1. Fe(IO3)3 (R-3, rhombohedral): r2SCAN+rVV10 max. atomic moment 3.93 μ_B, magnetic polarization J 0.00 T, energy change from FM to the most stable non-FM ordering -10.1 meV per magnetic atom [expt.: Fe(IO3)3 (P63): ordered moment 4.08 μB (for Fe, 1.6 K, neutron powder diffraction)]
2. Zn4MnSe5 (Cm): r2SCAN meta-GGA max. atomic moment 4.26 μ_B, magnetic polarization J 0.00 T, energy change from FM to the most stable non-FM ordering -46 meV per magnetic atom